Calculated properties

Crystal & Symmetry & Case & Theory & Remark & Result & measured \\
\hline
Cd3Zn2STe4 & R3m & - & r²SCAN+rVV10 & - & calculated bandgap 0.5 eV & - \\
BiNiO3 & P-1 & (-112) surface, ending in 2 O over 2 O and O & r²SCAN+U & - & energy separation of unfilled surface states below the conduction-band bottom 0.26 eV; scalar surface stress ½ Tr f (positive if tensile) 1.7 N/m & - \\
BaSr5Ca6 & Immm & - & r²SCAN & - & avg. Bader vol. (Ba) 45.4 Å^3; avg. Bader vol. (Sr) 36.0 Å^3; avg. Bader vol. (Ca) 63.2 Å^3 & - \\
(010)-oriented TbH$_{2}$O$_{2}$Cl surface & P2$_{1}$/m & 5.4 Å film & HSE03 & not the ground state & calculated bandgap 5.0 eV & - \\
GdNiBC & P4/nmm & - & r²SCAN & - & real part ε$_{1}$ of the complex permittivity for 633 nm light 3.6; imaginary part of the relative permittivity at 633 nm 19 & - \\
Fe$_{2}$InSnO$_{6}$ & P1 & - & r²SCAN+U & - & stiffness matrix element C$_{44}$ 59.3 GPa; stiffness matrix element C$_{55}$ 70.5 GPa; stiffness matrix element C$_{66}$ 75.2 GPa; stiffness matrix element C$_{14}$ -8.2 GPa; stiffness matrix element C$_{15}$ 2.2 GPa; stiffness matrix element C$_{16}$ 1.7 GPa & - \\
SbICl$_{4}$ & P1 & - & r²SCAN+rVV10 & - & calculated minimum direct band gap with spin-orbit coupling 1.05 eV & - \\
CrTi$_{2}$VO$_{5}$N & P1 & - & HSE06 & - & calculated minimum vertical gap between the valence and conduction bands 1.38 eV & - \\
TaTe$_{4}$(110) [P4/mcc]/NbIr(100) [P4/mmm] interface & - & - & r²SCAN+rVV10 & - & separation work 2.26 J/m2; shortest interfacial contact distance 2.65 Å; work function of TaTe$_{4}$ minus that of NbIr 0.04 eV & - \\
Y$_{2}$GeS$_{5}$ & P2$_{1}$/c & - & HSE06 & - & calculated bandgap 2.9 eV & - \\
La$_{6}$CrSn$_{2}$S$_{14}$ & P1 & - & r²SCAN & - & bandgap pressure coefficient α$_{P}$ -7.6 meV/GPa; calculated slope of E$_{g}$ versus the natural logarithm of volume 0.44 eV; calculated slope of the minimum direct gap vs. ln(V/V$_{0}$) 0.24 eV; d ln M/d ln V 0.06; bulk modulus of elasticity 57.7 GPa & - \\
MnPd$_{5}$Au$_{2}$ & I4/mmm & - & r²SCAN & - & resistivity–mean free path product along the worst axis 14.4 ×10⁻¹⁶ Ω m² & - \\
Li2O & Pnma & - & LAK & - & electron effective mass m* 0.87 m₀ & - \\
Y$_{3}$Pd$_{12}$Bi & P4/mmm & neutral Y self-interstitial, 32-atom cell & AM05 & - & density of states N(E) averaged over approximately E$_{F}$ ± 0.4 eV 0.317 states/eV per atom & - \\
Pd$_{2}$B & Pnnm & - & r²SCAN & - & Fermi-level DOS projected onto Pd 4d orbitals (per eV per Pd atom) 0.17; Fermi-level DOS projected onto B 2p orbitals (per eV per B atom) 0.23 & - \\
Pd$_{3}$Cu$_{2}$Zn & P-3m1 & - & r²SCAN & - & Fermi-level DOS projected onto Pd 4d orbitals (per eV per Pd atom) 0.12; Fermi-level DOS projected onto Cu 3d orbitals (per eV per Cu atom) 0.13; Fermi-level DOS projected onto Zn 3d orbitals (per eV per Zn atom) 0.005 & - \\
AgBSe$_{2}$ & Cc & - & r²SCAN & - & mean Bader charge on silver atoms 0.37 e; mean Bader charge on boron atoms 0.94 e; mean Bader charge on selenium atoms -0.65 e & - \\
Hf$_{4}$GaSi & I422 & - & MACE-MPA-0 (machine-learned potential) & - & stiffness matrix element C44 90.30 GPa; Voigt-Reuss-Hill Poisson ratio ν$_{VRH}$ 0.277; longitudinal acoustic velocity (polycrystalline average) 4.455 km s⁻¹; polycrystalline transverse sound velocity 2.475 km s⁻¹; Debye temperature from elastic wave velocities 307.4 K & - \\
CuNb$_{2}$HS$_{4}$ & Pmma & gap: HSE06, wavelength: 589, thickness: 30 & an independent-particle absorption spectrum (r²SCAN, shifted to HSE06's gap) & - & calculated blueshift of the optical absorption onset from the electronic band gap 0.37 eV; index of refraction at 589 nm 3.68; birefringence at 589 nm 0.868 & - \\
NiCo$_{2}$AsTe$_{2}$ & Cmcm & - & r²SCAN & - & magnetic moment per atom 0.0 μB/atom & - \\
alpha-Cs3Sb2Cl9 & P321 & - & LAK & - & calculated bandgap 2.7 eV & optical gap 2.86 eV (single crystal, 295 K, UV-vis absorption edge) \\
CaAgZnSn$_{2}$ & I-4m2 & - & r²SCAN & - & DOS(E$_{F}$) 0.20 per eV per atom & - \\
post-perovskite CaPtO$_{3}$ & - & - & PBE+D3 & - & orientation-averaged shear modulus G 74.4 GPa; Young's modulus of a randomly oriented polycrystal 193 GPa; aggregate Poisson's ratio 0.297; stiffness matrix element C11 346 GPa; stiffness matrix element C12 94.5 GPa; stiffness matrix element C13 64.8 GPa & - \\
MnTaO$_{5}$ & Pnma & - & r²SCAN+U & - & avg. Bader vol. (Mn) 7.9 Å^3; avg. Bader vol. (Ta) 9.1 Å^3; avg. Bader vol. (O) 16.8 Å^3 & - \\
NiRh4Zn5 & P4/mmm & - & r²SCAN & - & shear elastic modulus 81.8 GPa; elastic modulus (E) 215 GPa; lateral contraction ratio ν 0.31; calculated density 10.2 g/cm³; bulk modulus of elasticity 191 GPa; universal elastic anisotropy (A$_{U}$) 0.83 & - \\
zinc-blende InP & - & Si-on-In substitution, in the growth that favours it most & r²SCAN+rVV10 with HSE06 band edges & further charges may be stable & ΔE$_{f}$(q = +1) with the Fermi energy at the VBM -0.56 eV; ΔE$_{f}$(q = 0) with the Fermi energy at the VBM 0.85 eV & - \\
ZrTi$_{3}$Sb$_{2}$As$_{2}$ & P3m1 & - & r²SCAN & - & calculated E$_{g}$ (with SOC) 0.00 eV & - \\
Cs$_{2}$LuGaO$_{4}$ & P1 & - & r²SCAN & - & calculated minimum vertical gap between the valence and conduction bands 2.56 eV & - \\
chalcopyrite MgGeAs$_{2}$ & - & H interstitial defect, in the growth that favours it most & r²SCAN with HSE06 band edges & - & formation energy with the Fermi level at midgap 1.62 eV & - \\
Ag$_{7}$Zn$_{2}$Sn$_{2}$ & Cm & - & r²SCAN & - & average volume per atom 18 A^3/atom & - \\
LaFe$_{2}$Al & R-3m & - & PBEsol+DMFT & - & maximum dynamically screened moment of a d shell in the paramagnetic state 1.403 Bohr magnetons; maximum instantaneous local moment of a d shell 2.162 Bohr magnetons; mass enhancement m*/m 3.392 & - \\
Ti$_{4}$AlO$_{2}$S & P-6m2 & - & WC & - & density of states N(E) averaged over approximately E$_{F}$ ± 0.2 eV 0.661 states/eV per atom & - \\